Simulation summary

| Crystal | Space group | System | experimental value | Theory | Remark | Result |
|---|---|---|---|---|---|---|
| low-temperature Ru2Ge3 | - | absolute temperature 600 K | - | r2SCAN | - | wavenumber below which vibrational modes carry 50% of the heat current 49 1/cm; wavenumber below which vibrational modes carry 90% of the heat current 188 1/cm |
| CsIO3 | Pmn21, #31 | - | - | r2SCAN | - | maximum polar-mode LO frequency ωLO 808 1/cm |
| Pt (111)/lithium niobate-structured LiNbO3 (11−20) interface | - | - | - | r2SCAN+rVV10 with HSE06 band edges | - | ΦBn 1.58 eV |
| HfCoRhZn | F-43m, #216 | - | - | r2SCAN | - | shortest Co–Zn distance 2.65 angstrom; shortest Hf–Co distance 2.65 angstrom; shortest Rh–Zn distance 2.65 angstrom |
| Cs4RbH5 | R-3m, #166 | - | - | r2SCAN+rVV10 | - | average electron effective mass 0.50 m_0 |
| SnGe | P63mc, #186 | - | - | HSE06 | - | calculated bandgap energy 0.0 eV |
| Ca5SeS4 | C2/m, #12 | vacant selenium site, under the most favorable growth conditions for the defect | - | r2SCAN with HSE06 band edges | further charges may be stable | formation energy (charge +2, Fermi level at VBM) -3.81 eV; formation energy (charge +1, Fermi level at VBM) -2.23 eV; formation energy (charge 0, Fermi level at VBM) 0.44 eV |
| Fe5Co2 | C2/m, #12 | - | - | r2SCAN | - | B0 193 GPa |
| crystalline Nb3W/amorphous ZrO2, interfacial oxygen 4.5 nm⁻² | - | - | - | r2SCAN with HSE06 band edges | a learned potential made the glass; doubtful | ΦBp 3.958 eV |
| Pm-3m ErMg(111) on I4/mmm WSi2(110) | - | - | - | r2SCAN+rVV10 | - | W_sep 2.82 J/m2; closest atomic contact across the interface 2.49 angstrom; contact potential -1.52 eV |
| Sr2ScNpO6 | P21/c, #14 | - | - | r2SCAN+U | - | energy above the convex hull 0.0 meV/atom; mass density 6.45 g/cm^3 |
| Pt3Ni3PdSi2 | I-4m2, #119 | pressurized to 6 GPa | - | AM05 | - | volume per atom 14 Å³/atom |
| Fm-3m Li2O (111)/R-3m GeSb2Te4 (0001) | - | - | - | r2SCAN+rVV10 | - | W_sep 0.29 J/m2; closest atomic contact across the interface 2.87 angstrom; interface dipole potential -0.54 eV |
| VAs | Cmcm, #63 | neutral vacant arsenic site, As-rich conditions | - | r2SCAN | - | formation energy 3.5 eV |
| ScZr2Au3Al3 | Amm2 | +2% biaxial strain in the (001) plane | - | r2SCAN-L | - | volume per atom 19 Å³/atom |
| VWAs4 | Cm | - | - | r2SCAN | - | TC 114 K; mean-field estimate of the ordering temperature 154 K; θCW 154 K; energy span of the magnon dispersion 170 meV |
| amorphous zirconium niobium lanthanum oxide (Zr0.69Nb0.19La0.12O2.035) | - | - | - | r2SCAN+rVV10 | a learned potential made the glass | ρ 5.498 g/cm^3; modulus of elasticity in tension 119.875 GPa; mean coordination of the cations 6.472; average bond length d_avg 2.157 angstrom; formation energy per atom (E_form) -3.527 eV per atom |
| rhombohedral MoS2 | - | - | bulk modulus 49 GPa (3-layer polytype, powder, 300 K, synchrotron X-ray diffraction) | r2SCAN+rVV10 | - | B0 58 GPa |
| Mg2ZnO3 | Cc, #9 | +2.4% biaxial strain parallel to (001), zero out-of-plane strain | - | r2SCAN | - | lowest optical phonon frequency at Γ (imaginary shown as negative) 124.8 1/cm; mean electronic dielectric constant ε∞ 3.251; long-wavelength index of refraction (isotropic average) 1.803 |
| Rb2AgSbS4 | P21/c, #14 | - | - | r2SCAN+rVV10 | - | elastic shear modulus 11.3 GPa; modulus of elasticity in tension 29.5 GPa; Poisson's ratio 0.30; mass density 3.87 g/cm^3; bulk modulus of elasticity 24.8 GPa; universal anisotropic index 0.59 |
| YPt2B | P6222 | (10-10) surface, ending in half a plane of YB over 2 Pt | - | r2SCAN | - | surface energy per unit area 1.9 J/m2 |
| NiCu2 | P-3m1, #164 | - | - | r2SCAN | - | volume per atom 11 Å³/atom |
| Pd5SnP | P4/mmm, #123 | - | - | r2SCAN | - | maximum phonon energy 39 meV |
| HfFeIrIn | F-43m, #216 | +2.4% biaxial strain parallel to (110), zero out-of-plane strain | - | PBEsol | - | lowest optical phonon frequency at Γ (imaginary shown as negative) 142.1 1/cm |
| Ti8Si2Sb | C2/m, #12 | - | - | r2SCAN | - | volume per atom 17 Å³/atom |
| YbPdZn | - | slab cut parallel to the (001) plane, thickness ~8 Å, Ce replacing the outermost Yb atoms | - | TM | doubtful | N(E) within ~0.2 eV of EF 0.819 states/eV per atom |
| LiPr2OsO6 | P21/c | - | - | r2SCAN | - | electron effective mass me* at 19° from the (001) normal 2.0 m_0; effective electron mass in the b direction 3.8 m_0; effective mass mn* for electrons 19° away from the a axis 4.7 m_0 |
| Hf4BN2 | Cmcm, #63 | sulfur substituting for nitrogen, 1 of 12 replaced | - | BEEF-vdW | doubtful: it includes the strain energy of another functional's geometry | energy of substitution 1.8 eV |
| NaIn2PuI6 | R3 | - | - | r2SCAN+rVV10 | - | energy above the convex hull 45 meV/atom; cohesive energy 2.91 eV per atom; mass density 4.92 g/cm^3; SOC-corrected formation energy -0.998 eV per atom |
| CaLa3 | P4/mmm, #123 | - | - | r2SCAN | - | D(EF) 1.19 per eV per atom |
| YHf2NiCu2Al3 | Amm2, #38 | - | - | r2SCAN | - | Y 4d electron count per atom (filled states) 2.3; occupied Y 4d band center relative to the Fermi level -2.15 eV; Hf 5d electron count per atom (filled states) 3.1; occupied Hf 5d band center relative to the Fermi level -2.02 eV; Ni 3d electron count per atom (filled states) 8.9; occupied Ni 3d band center relative to the Fermi level -2.28 eV |
| RbLi2InBrCl5 | P1, #1 | - | - | r2SCAN | - | average electron effective mass 0.86 m_0 |